Simulation summary

According to GGA-PBEsol, CaIrO3-type MgGeO3 (biaxially strained by -0.5% in the (001) plane) has an average volume per atom of 9.1 A^3/atom. When unstrained MgGeO3 (C2/c) is measured, the volume is 10.88 Å³/atom (293 K, diffraction).
According to r²SCAN, ThCu4Al8 (I4/mmm) has an average volume per atom of 15.4 A^3/atom.
At the r²SCAN+rVV10 level, Y2NiSnSe6 (P21/c) shows an average volume per atom of 21.7 A^3/atom.
According to PET-OMAD-S (machine-learned potential), PbO (Fm-3m) has an average volume per atom of 17.4 A^3/atom. In experiments on PbO (P4/nmm), the volume is 19.68 Å³/atom (77 K, diffraction).
According to HSE, Hg4SSe3 (Pmm2) has an average volume per atom of 28.6 A^3/atom.
At the GGA-PBEsol level, Tl5Br4I (C2/m) shows an average volume per atom of 36.2 A^3/atom.
At the r²SCAN+rVV10 level, SnBi (Imm2) shows an average volume per atom of 30.4 A^3/atom.
At the r²SCAN level, AgCu2F6 (C2/m) shows an average volume per atom of 12.8 A^3/atom.
According to r²SCAN, Au4GaSn5 (Immm) has an average volume per atom of 24.7 A^3/atom.
According to r²SCAN, YMg4Au2 (P42/mnm) has an average volume per atom of 21.5 A^3/atom.
At the r²SCAN level, LuInC3N6 (R3) shows an average volume per atom of 14.6 A^3/atom.
At the r²SCAN level, V3AsN (Cmcm) shows an average volume per atom of 12.1 A^3/atom.